Within DFT (PBEsol), beta1-Ni₃Si (uniaxially strained by -2.4% along [110]) (remark: doubtful) is found to have an electronic density of states near the Fermi level (within about 0.2 eV) of 0.444 states/eV per atom.
In the lab, unstrained Al (Fm-3m) shows a plasma energy of 14.9 eV, a plasma energy of 14.76 eV (Drude fit to measurements, epsilon infinity taken as 1), a plasma energy of 12.5 eV (298 K, intraband Drude strength, optical) and a product of resistivity and mean free path of 7.6 10⁻¹⁶ Ω m² (single crystal, by Fuchs' model, residual resistivity against thickness). Within DFT (r2SCAN), Al [Fm-3m, #225] (ε_biax = -0.75% in the (001) plane) is found to have an electronic density of states near the Fermi level (within about 0.2 eV) of 0.344 states/eV per atom, a ⟨v_F⟩ of 15.45 10⁵ m/s, an intraband plasma frequency ω_p (isotropic average) of 12.33 eV, an intraband plasma frequency ω_p (E ∥ ab) of 12.30 eV, a c-axis Drude plasma frequency of 12.39 eV and a directionally averaged resistivity–mean free path product of 5.393 10⁻¹⁶ Ω m².
When unstrained Ag (Fm-3m) is measured, the plasma energy is 9.01 eV, the plasma energy is 9.2 eV (optical constants) and the plasma energy is 8.9 eV (Drude fit to optical data). Within PBE+D3(BJ), Ag [Fm-3m] (-3% biaxial strain in the (001) plane, other dimensions held) is found to have an electronic density of states near the Fermi level (within about 0.2 eV) of 0.252 states/eV per atom, a ⟨v_F⟩ of 14.48 10⁵ m/s, an intraband plasma frequency ω_p (isotropic average) of 9.432 eV, an intraband plasma frequency ω_p (E ∥ ab) of 9.428 eV, a c-axis Drude plasma frequency of 9.441 eV and a directionally averaged resistivity–mean free path product of 8.137 10⁻¹⁶ Ω m².
hcp Re (ε_biax = +1.2% in the (0001) plane) was studied in DFT (r2SCAN), where its electronic density of states near the Fermi level (within about 0.2 eV) equals 0.810 states/eV per atom, its strain energy per atom equals 9.944 meV per atom and its mean in-plane stress (negative in compression) equals 8.299 GPa.
Within DFT (PBEsol), AlB2-type TaB₂ [P6/mmm, #191] (under an applied pressure of 2 GPa) is found to have an electronic density of states near the Fermi level (within about 0.2 eV) of 0.319 states/eV per atom, a ⟨v_F⟩ of 8.963 10⁵ m/s, an intraband plasma frequency ω_p (isotropic average) of 9.280 eV, an intraband plasma frequency ω_p (E ∥ ab) of 9.165 eV, a c-axis Drude plasma frequency of 9.504 eV and a directionally averaged resistivity–mean free path product of 5.665 10⁻¹⁶ Ω m².
MoVC₂ [R-3m, #166] was studied in DFT (r2SCAN), where its electronic density of states near the Fermi level (within about 0.2 eV) equals 0.557 states/eV per atom, its ⟨v_F⟩ equals 5.171 10⁵ m/s, its intraband plasma frequency ω_p (isotropic average) equals 6.742 eV, its intraband plasma frequency ω_p (E ∥ ab) equals 6.779 eV, its c-axis Drude plasma frequency equals 6.667 eV and its directionally averaged resistivity–mean free path product equals 6.117 10⁻¹⁶ Ω m².
Within DFT-LDA, CrB-type NiB (ε_biax = -3.6% in the (100) plane) is found to have an electronic density of states near the Fermi level (within about 0.2 eV) of 0.300 states/eV per atom, a ⟨v_F⟩ of 4.249 10⁵ m/s, a strain energy per atom of 30.42 meV per atom and a mean in-plane stress (negative in compression) of -18.89 GPa.
B2 CoAl [Pm-3m, #221] (+2.25% strain along [110], no Poisson relaxation) was studied in DFT (PBE), where its electronic density of states near the Fermi level (within about 0.2 eV) equals 0.440 states/eV per atom, its strain energy per atom equals 6.389 meV per atom and its uniaxial stress (+ tensile, − compressive) equals 7.561 GPa.
Within DFT (PBE), CaF2-type NiSi₂ (under an applied pressure of 15 GPa) is found to have an electronic density of states near the Fermi level (within about 0.2 eV) of 0.288 states/eV per atom and a ⟨v_F⟩ of 6.254 10⁵ m/s.
Within DFT (r2SCAN), Ti₂CS MAX phase (ε_biax = +2% in the (0001) plane) is found to have an electronic density of states near the Fermi level (within about 0.2 eV) of 0.284 states/eV per atom, a strain energy per atom of 12.02 meV per atom and a mean in-plane stress (negative in compression) of 7.458 GPa.
Experiment gives Sc (P63/mmc) a shear modulus of 29.4 GPa (α, hcp, 300 K), a Young's modulus of 75.2 GPa (298 K), a C11 of 99.3 GPa (hcp, single crystal, 298 K) and a C12 of 44.8 GPa (single crystal, 300 K). hcp Sc was studied in DFT (PBEsol), where its electronic density of states near the Fermi level (within about 0.2 eV) equals 1.917 states/eV per atom, its ⟨v_F⟩ equals 2.452 10⁵ m/s, its Voigt–Reuss–Hill shear modulus equals 34.38 GPa, its isotropic Young's modulus in the Voigt–Reuss–Hill (VRH) scheme equals 86.01 GPa, its second-order elastic constant C11 equals 106.9 GPa and its second-order elastic constant C12 equals 39.09 GPa.
Ni₃Cu₅ [P2/m, #10] was studied in revTPSS (remark: doubtful), where its electronic density of states near the Fermi level (within about 0.2 eV) equals 0.843 states/eV per atom.
LaTe [Fm-3m] (on the lattice of InTe) was studied in PBE+D3(BJ), where its electronic density of states near the Fermi level (within about 0.2 eV) equals 0.519 states/eV per atom and its ⟨v_F⟩ equals 8.873 10⁵ m/s.
Experimentally, unstrained Au (Fm-3m) has a plasma energy of 8.6 eV (Drude model), a plasma energy of 9 eV (approximate, Drude plasma energy) and a plasma energy of 9 eV. Within DFT (r2SCAN), face-centered cubic Au (ε_biax = -1% in the (001) plane) is found to have an electronic density of states near the Fermi level (within about 0.2 eV) of 0.269 states/eV per atom, a ⟨v_F⟩ of 14.29 10⁵ m/s, an intraband plasma frequency ω_p (isotropic average) of 9.154 eV, an intraband plasma frequency ω_p (E ∥ ab) of 9.149 eV, a c-axis Drude plasma frequency of 9.164 eV and a directionally averaged resistivity–mean free path product of 8.490 10⁻¹⁶ Ω m².
Within DFT (PBE), NbZrN₂ [P4/nmm, #129] (cell parameters taken from HfZrN₂) is found to have an electronic density of states near the Fermi level (within about 0.2 eV) of 0.387 states/eV per atom.
Within DFT (PBE), Zr₃Fe₄Sb₂ [P-62m, #189] is found to have an electronic density of states near the Fermi level (within about 0.2 eV) of 0.800 states/eV per atom.
tetragonal ZrH₂ (under an applied pressure of 10 GPa) was studied in DFT (r2SCAN), where its electronic density of states near the Fermi level (within about 0.2 eV) equals 0.169 states/eV per atom and its ⟨v_F⟩ equals 5.016 10⁵ m/s.
A two-dimensional structure of TaS₂ was studied in DFT-LDA, where its electronic density of states near the Fermi level (within about 0.2 eV) equals 0.736 states/eV per atom.
WRu2Al [Fm-3m] was studied in DFT (PBEsol), where its electronic density of states near the Fermi level (within about 0.2 eV) equals 0.973 states/eV per atom, its ⟨v_F⟩ equals 2.570 10⁵ m/s, its Voigt–Reuss–Hill shear modulus equals 57.62 GPa, its isotropic Young's modulus in the Voigt–Reuss–Hill (VRH) scheme equals 161.7 GPa, its second-order elastic constant C11 equals 298.9 GPa and its second-order elastic constant C12 equals 267.6 GPa.
Within revTPSS, 1T-PtTe₂ is found to have an electronic density of states near the Fermi level (within about 0.2 eV) of 0.405 states/eV per atom and a ⟨v_F⟩ of 5.557 10⁵ m/s.
orthorhombic OsB₂ [Pmmn, #59] was studied in DFT (PBEsol), where its electronic density of states near the Fermi level (within about 0.2 eV) equals 0.204 states/eV per atom, its intraband plasma frequency ω_p (isotropic average) equals 4.575 eV and its directionally averaged resistivity–mean free path product equals 15.09 10⁻¹⁶ Ω m².
Ti₂TaWN₂ [P4mm, #99] was studied in DFT (PBEsol), where its electronic density of states near the Fermi level (within about 0.2 eV) equals 0.808 states/eV per atom, its Voigt–Reuss–Hill shear modulus equals 112.2 GPa, its isotropic Young's modulus in the Voigt–Reuss–Hill (VRH) scheme equals 290.9 GPa, its second-order elastic constant C11 equals 431.8 GPa, its second-order elastic constant C12 equals 195.2 GPa and its second-order elastic constant C13 equals 167.4 GPa.
beta-brass (CuZn) (ε_biax = -2% in the (111) plane) was studied in DFT (PBE), where its electronic density of states near the Fermi level (within about 0.2 eV) equals 0.238 states/eV per atom and its ⟨v_F⟩ equals 13.07 10⁵ m/s.
rock-salt ScSb [Fm-3m] was studied in DFT (PBEsol), where its electronic density of states near the Fermi level (within about 0.2 eV) equals 0.185 states/eV per atom, its ⟨v_F⟩ equals 6.807 10⁵ m/s, its Voigt–Reuss–Hill shear modulus equals 37.00 GPa, its isotropic Young's modulus in the Voigt–Reuss–Hill (VRH) scheme equals 94.84 GPa, its second-order elastic constant C11 equals 170.3 GPa and its second-order elastic constant C12 equals 23.41 GPa.
Within DFT (PBE), β-Sn [I41/amd] (at 4 GPa) is found to have an electronic density of states near the Fermi level (within about 0.2 eV) of 0.458 states/eV per atom, a ⟨v_F⟩ of 13.06 10⁵ m/s, an intraband plasma frequency ω_p (isotropic average) of 9.278 eV, an intraband plasma frequency ω_p (E ∥ ab) of 9.543 eV, a c-axis Drude plasma frequency of 8.726 eV and a directionally averaged resistivity–mean free path product of 8.149 10⁻¹⁶ Ω m².
Ta3HfC4 [Pm-3m] was studied in DFT (r2SCAN), where its electronic density of states near the Fermi level (within about 0.2 eV) equals 0.268 states/eV per atom, its Voigt–Reuss–Hill shear modulus equals 238.5 GPa, its isotropic Young's modulus in the Voigt–Reuss–Hill (VRH) scheme equals 572.0 GPa, its second-order elastic constant C11 equals 719.7 GPa, its second-order elastic constant C12 equals 115.7 GPa and its second-order elastic constant C44 equals 203.5 GPa.
Within DFT (PBE), RuMo [R-3m, #166] is found to have an electronic density of states near the Fermi level (within about 0.2 eV) of 1.044 states/eV per atom and a ⟨v_F⟩ of 5.465 10⁵ m/s.
Within DFT (PBE), D022 TiAl3 [I4/mmm] is found to have an electronic density of states near the Fermi level (within about 0.2 eV) of 0.437 states/eV per atom and a ⟨v_F⟩ of 4.602 10⁵ m/s.
SrZn₅ [P6/mmm, #191] (cell parameters taken from SrAg₅) was studied in DFT (PBE), where its electronic density of states near the Fermi level (within about 0.2 eV) equals 0.465 states/eV per atom.
Within DFT (PBE), A15 Ta₃Au is found to have an electronic density of states near the Fermi level (within about 0.2 eV) of 1.450 states/eV per atom.
Within DFT (PBE), Y2GaP3 [P-6m2] (on the lattice of Sc2GaP3) is found to have an electronic density of states near the Fermi level (within about 0.2 eV) of 0.468 states/eV per atom.
Within DFT (PBEsol), TiSe₂ [I4₁/amd, #141] (remark: doubtful) is found to have an electronic density of states near the Fermi level (within about 0.2 eV) of 0.439 states/eV per atom.